Computed values

crystal & symmetry & theory & result & observed \\
\hline
WMnSr2O6 & C2/m, no. 12 & r2SCAN+U & antiferromagnetic transition temperature 13 K; mean-field ordering temperature 20 K; T$_{CW}$ -59 K; magnon bandwidth 4.1 meV; spin-wave velocity v$_{sw}$ (maximum) 2.9 km/s; min. magnon speed 1.3 km/s & WMnSr2O6 (P21/c): Néel temperature = 13 K (by magnetisation measurements, on a polycrystal), Curie-Weiss temperature = -71 K \\
CeCd$_2$MnO$_6$ & P2$_1$/c & r2SCAN+U & antiferromagnetic transition temperature 7.0 K; mean-field ordering temperature 12 K; T$_{CW}$ -22 K; magnon bandwidth 3.3 meV; spin-wave velocity v$_{sw}$ (maximum) 2.0 km/s; min. magnon speed 0.45 km/s & - \\
La$_2$MnN$_3$ & Immm & DFT-r2SCAN & antiferromagnetic transition temperature 299 K; mean-field ordering temperature 725 K; T$_{CW}$ -754 K; magnon bandwidth 103 meV; spin-wave velocity v$_{sw}$ (maximum) 48 km/s; min. magnon speed 2.5 km/s & - \\
BaGd2NiO5 & Immm & r2SCAN+U & antiferromagnetic transition temperature 52 K; mean-field ordering temperature 219 K; T$_{CW}$ -18 K; magnon bandwidth 67 meV; spin-wave velocity v$_{sw}$ (maximum) 1.9 km/s; min. magnon speed 0.39 km/s & - \\
monoclinic cobalt metagermanate & - & r2SCAN+U & antiferromagnetic transition temperature 31 K; mean-field ordering temperature 49 K; T$_{CW}$ 18 K; magnon bandwidth 16 meV; spin-wave velocity v$_{sw}$ (maximum) 1.9 km/s; min. magnon speed 0.67 km/s & Néel temperature = 33.5 K (roughly, by magnetic susceptibility, on a single crystal), Curie-Weiss temperature = -14 K (monoclinic) \\
BaV2F6 & P-31m & r2SCAN+U & antiferromagnetic transition temperature 30 K; mean-field ordering temperature 85 K; T$_{CW}$ -86 K; magnon bandwidth 15 meV; spin-wave velocity v$_{sw}$ (maximum) 5.0 km/s & - \\
Sr-122 (SrFe$_2$As$_2$) & I4/mmm & DFT-r2SCAN & antiferromagnetic transition temperature 264 K; mean-field ordering temperature 446 K; T$_{CW}$ -892 K; magnon bandwidth 332 meV; spin-wave velocity v$_{sw}$ (maximum) 93 km/s; min. magnon speed 36 km/s & Néel temperature = 205 K (polycrystal, simultaneous with structural transition, neutron diffraction) \\
Ba$_4$MgIr$_3$O$_{12}$ & R$\bar{3}$m & DFT-r2SCAN & antiferromagnetic transition temperature 31 K; mean-field ordering temperature 142 K; magnon bandwidth 27 meV & - \\